First-principles data

Formula & Symmetry & Case & Theory & Remark & Result & lab value \\
\hline
a-Al$_{40}$O$_{60}$ (at.%) & - & fluorine in an interstitial position ($\mathrm{F_{i}}$), mean over sites & DFT (r2SCAN) & the same calculation in HSE06 failed its lab check; a learned potential made the glass & (0/-) CTL above the VBM 0.17 eV & - \\
NaCmSiO$_4$ & Pnma & - & DFT (r2SCAN) & - & mean atomic volume 14.0 Å3/atom & - \\
LaY$_2$As$_2$ & P4/mbm & - & r2SCAN+rVV10 & - & magnetic moment per atom 0.00 μB per atom & - \\
Fe$_3$TeO$_8$ & P2 & at 600 K & r2SCAN+U & - & median free path of the heat carriers 19 nm; median speed of heat-carrying phonons 3.7 km/s; median heat-carrier lifetime 4.5 ps & - \\
(PCl$_4$)(ICl$_2$) & P$\bar{4}$2$_1$m & - & r2SCAN+rVV10 & - & effective mass of conduction electrons within the a–b plane 2.0 m0; electron mass parallel to the c-axis 5.6 m0 & - \\
La$_3$PtSe$_2$ & Immm & - & r2SCAN+rVV10 & - & plasma frequency 2.74 eV; RMS Fermi velocity 3.11 ×10⁵ m/s; ρλ 22.1 ×10⁻¹⁶ Ω m²; min. plasma freq. 2.26 eV; Drude plasma energy (maximum over directions) 3.49 eV; product of resistivity and electron mean free path along the most favourable axis 14.9 ×10⁻¹⁶ Ω m² & - \\
nevskite (bismuth monoselenide) & P$\bar{3}$m1 & -0.75% uniaxial strain along [1-100] & rVV10 & - & mean atomic volume 31.0 Å3/atom & unstrained BiSe (Fm-3m): volume = 26.87 Å³/atom (diffraction) \\
PdNi$_2$Ga & P4/mmm & +0.8% biaxial strain in the (110) plane & hybrid DFT (HSE06) & doubtful: it relaxed to a cell whose proportions differ from the given one's by over 8% & calculated E$_g$ 0.00 eV & - \\